Calculated properties

Crystal	Symmetry	Case	Method	Remark	Result	lab value
monoclinic CrPSe4	C2/m, monoclinic	-	r2SCAN+rVV10	-	net spin moment 0.0 Bohr magnetons per atom	-
tetragonal FeNi4	I4/m, tetragonal	(121) surface	r²SCAN	-	electron work function 5.0 eV	FeNi4 (Fm-3m): work function 5 eV
orthorhombic CaP2SrZn	Cmc21, orthorhombic	at a temperature of 600 K	r²SCAN	-	frequency at 50% cumulative lattice thermal conductivity 52 cm⁻¹; frequency at 90% cumulative lattice thermal conductivity 141 cm⁻¹	-
hexagonal calcium hydroxide chloride	P63mc, hexagonal	N dopant on an O site	DD-RSH-CAM	further charges may be stable	E(3+/2+) - E_VBM 1.69 eV; E_CBM - E(3+/2+) 7.24 eV; E(2+/1+) - E_VBM 2.68 eV; E_CBM - E(2+/1+) 6.26 eV; E(1+/0) - E_VBM 3.38 eV; E_CBM - E(1+/0) 5.56 eV	-
orthorhombic La2O4SeSi	Pbcm, orthorhombic	Mg dopant on a La site, 4d site at (0.38, 0.54, 0.25)	r2SCAN with HSE06 band edges	further charges may be stable	spectral width of the emission at T = 300 K (e⁻ capture, initial q = 0) 0.54 eV	-
monoclinic AcCeIN2	P21/m, monoclinic	-	r2SCAN+rVV10 shifted to the HSE06 gap	-	long-wavelength index of refraction 2.38; ε_inf 5.64; 589 nm refractive index 2.54; birefringence Δn at long wavelengths 0.196; double refraction for 589 nm light 0.244; Abbe value 8.6	-
rhombohedral B6Ba7FeO18	R-3, rhombohedral	-	r2SCAN+U	-	one-dimensional rms displacement of Ba atoms at 0 K 0.040 angstrom; one-dimensional rms displacement of Fe atoms at 0 K 0.042 angstrom; one-dimensional rms displacement of B atoms at 0 K 0.056 angstrom; one-dimensional rms displacement of O atoms at 0 K 0.064 angstrom	-
SrSi2-type barium silicide	-	+1.5% uniaxial deformation along [001]	r²SCAN	-	V/N 26 Å3/atom	unstrained BaSi2 (P-3m1): volume 25.20 Å³/atom (diffraction)